Zn3GaAlSe6 (R3), (11-20) surface, ending in Zn2Se2 (out of Zn2Se3) over GaAlSe3, from the bulk band edges
functional: r2SCAN meta-GGA
CBM depth below vacuum: 3.93 eV

TaMoS2Te2 (#156)
functional: r²SCAN-L
remark: doubtful: it includes the strain energy of another functional's geometry
E_form: -0.58 eV/atom

GaS (P-6m2)
functional: r²SCAN+rVV10 and r²SCAN
elastic constant C11: 124 GPa
elastic constant C12: 33.6 GPa
elastic constant C13: 10.6 GPa
elastic constant C33: 34.4 GPa
elastic constant C44: 10.2 GPa

monoclinic HfO2 (P21/c), Ca on Hf's site next to Lu on Hf's site
functional: HSE06 hybrid DFT
remark: the host may rearrange around Ca_Hf–Lu_Hf(0); the host may rearrange around Ca_Hf(0)
binding energy of the complex (neutral pair from neutral constituents, positive if bound): 0.79 eV

Ti6O (#162)
functional: DFT-LDA
atomic volume: 14.4 Å^3/atom
experimental value: volume 15.43 Å³/atom (diffraction)

In3PuCl6 (#14)
functional: r²SCAN+U
3p orbital population per Cl atom (occupied states): 5.4
occupied Cl 3p band center relative to the valence band maximum: -2.91 eV

Cu2In2SeS3 (C2), holes
functional: HSE06 with spin–orbit coupling
maximum S²σ/τ at 300 K: 16 ×10¹⁰ W/(m K² s)
maximum S²σ/τ at 600 K: 45 ×10¹⁰ W/(m K² s)
maximum S²σ/τ at 900 K: 72 ×10¹⁰ W/(m K² s)

Sr2H2IBr (#99)
functional: r²SCAN+rVV10 shifted to the HSE06 gap
static index of refraction (electronic only): 1.96
high-frequency relative permittivity: 3.86
real refractive index (589 nm): 2.02
Δn (long-wavelength limit): 0.004
birefringence at 589 nm: 0.010
constringence: 26

Li2C6H4O8S2·2H2O (#2)
functional: r²SCAN and r²SCAN+rVV10
highest polar longitudinal optical phonon frequency: 3567 1/cm

Ru2RhNi (P2/m)
functional: r2SCAN meta-GGA
remark: doubtful: the average over energy may be far from the value at the Fermi level itself, and can even change the other way
D(E) averaged from about 0.2 eV below to about 0.2 eV above E_F: 1.279 states/eV per atom

C26H24Br2CoN4O8 (#2)
functional: r²SCAN+rVV10
average spin moment m_s per Co site including the moments it induces: 3 μ_B

Pd3B (Pnma)
functional: r2SCAN meta-GGA
modulus of rigidity (G): 55.3 GPa
Young's modulus: 151 GPa
Poisson's ratio: 0.37
crystal density: 10.8 g cm⁻³
bulk modulus under hydrostatic loading: 190 GPa
A^U: 0.53
experimental value: density 10.925 g/cm³ (X-ray)